DFT results

GGA-PBEsol predicts that Heusler LiAg2Sn (Fm-3m) has an elastic constant C44 of 47.25 GPa and a Poisson's ratio (Voigt–Reuss–Hill average) of 0.371.
HSE gives Li7NbO6 (R3) a theoretical smallest direct gap of 5.61 eV.
vdW-DF-cx predicts that Na2H3CO4F (P21/m) has a CBM effective mass of 0.60 m_e.
GGA-PBE gives gamma-AlTi (#123) (+3% biaxial (001) strain at constant perpendicular cell length) a D(E) averaged from about 0.2 eV below to about 0.2 eV above EF of 0.937 states/eV per atom and a mean Fermi velocity ⟨vF⟩ of 3.581 10⁵ m/s.
r²SCAN gives LaRhSn (P-62m) a mass density of 8.66 g/cm³, a cohesive energy of 5.15 eV atom⁻¹ and a total density of states (TDOS) at EF of 0.83 per eV per atom.
r2SCAN+rVV10 gives MoPo3O9 (#148) a minimum optical phonon frequency at q = 0 of 46 cm⁻¹, a highest optical phonon frequency for q → 0 including the nonanalytic term of 862 cm⁻¹ and a smallest eigenvalue of the total (electronic + ionic) static dielectric tensor of 24.19.
DD-r2SCANH with spin-orbit coupling predicts that Li7BiO6 (R3m) has a theoretical VBM–CBM gap of 4.6 eV.
PET-OMat-S (machine-learned potential) predicts that ordered Ge0.25Si0.75 (#156) (-3% biaxial (0001) strain at constant perpendicular cell length) has an energy relative to the unstrained structure of 26.40 meV per atom and an average in-plane stress (σxx + σyy)/2 (tensile > 0) of -7.041 GPa.
PET-OMAD-S (machine-learned potential) predicts that RuTaSb (#216) (keeping the ZrRuSb lattice) has a wavenumber of the lowest-lying optical phonon at the Brillouin zone centre (negative if imaginary) of 131.8 cm⁻¹.
r2SCAN, from the optical spectrum gives WOBr2 (#12) a Drude plasma energy ħω_p of 3.36 eV.
r²SCAN predicts that Ti3Cu (P4/mmm) has a total magnetic moment per atom of 0.0 Bohr magnetons per atom.
GW (G0W0 from r2SCAN) gives GeTe (#107) (start: r²SCAN) a theoretical VBM–CBM gap of 0.5 eV. Experimentally, GeTe (R3m) has an optical gap of 0.8 eV (crystalline, approximate absorption edge, probably Burstein-shifted above the true gap).
SevenNet-l3i5 (machine-learned potential) predicts that a neutral F vacancy (next to 2 F and 4 Na) in HfNa3F8 (#63) (vs. pure elements, 24 atoms/cell) has a formation enthalpy of 0.1 eV.
GGA-PBE gives Au4Mg3Y (#229) (wavelength: 633, thickness: 10) a chroma √(a*² + b*²) of 13, a solar absorptance αs (flat surface) of 20 %, a visible light transmittance of a film 10 nm thick of 46 %, a width of the photon-energy interval showing hyperbolic behaviour of 0.00 eV and a difference in reflectivity between polarization directions at a wavelength of 633 nm of 0 points.
r²SCAN predicts that Nb2Zr3Ge3B (#193) has a volume of 17 Å3/atom.
optB88-vdW predicts that NbSiC2 (#156) has a D(E) averaged from about 0.2 eV below to about 0.2 eV above EF of 0.635 states/eV per atom and a mean Fermi velocity ⟨vF⟩ of 2.754 10⁵ m/s.
PBEsol+DMFT at 600 K, paramagnetic gives PdNiRb2F6 (#123) (double counting: following, kelvin: 600) a theoretical paramagnetic-phase band gap from dynamical mean-field theory of 3.6 eV, a largest long-lived local moment of the paramagnet along a single axis from dynamical mean-field theory of 1.9 μB and a largest DMFT instantaneous local moment m_inst along the spin quantisation axis of 1.95 μB.
r²SCAN gives CrH3TeO6 (#146) a mass density of 4.71 g/cm³, an E_compound − E_competing phases of 77 meV per atom and a cohesive energy of 4.01 eV atom⁻¹.
r²SCAN predicts that Co3NiAl4 (Im-3m) (remark: doubtful: it includes the strain energy of another functional's geometry) has an E_form of -0.6 eV atom⁻¹.
GGA-PBEsol predicts that L12 Al3Y (#221) has an orientationally averaged unscreened plasma frequency of 5.811 eV, a ρ × λ (directional average) of 14.05 10⁻¹⁶ Ω m², a Poisson's ratio (Voigt–Reuss–Hill average) of 0.182, a speed of sound (longitudinal, polycrystalline) of 6.697 km/s, a transverse elastic wave velocity in the polycrystal of 4.177 km/s and a θD from the mean sound velocity of 515.2 K.
GGA-PBEsol predicts that D022 Al3Hf has a resistivity–mean free path product in the basal plane of 14.88 10⁻¹⁶ Ω m² and a ρλ product along [001] of 15.71 10⁻¹⁶ Ω m².
r²SCAN gives BaYO4B (#187) an electronic contribution to the dielectric constant from r2SCAN of 3.44.
r²SCAN predicts that Mg3SiS4Br2 (#4) has an E_compound − E_competing phases of 27 meV per atom.
GGA-PBEsol gives perovskite KMgF3 (Pm-3m) a wavenumber of the lowest-lying optical phonon at the Brillouin zone centre (negative if imaginary) of 147.5 cm⁻¹, an average lattice thermal conductivity at 300 K of 6.115 W/(m·K) and an isotropic average of the lattice thermal conductivity tensor at 300 K in the absence of isotopic disorder of 6.164 W/(m·K). Experiment gives it a thermal conductivity of 10 W/(m K) (295 K).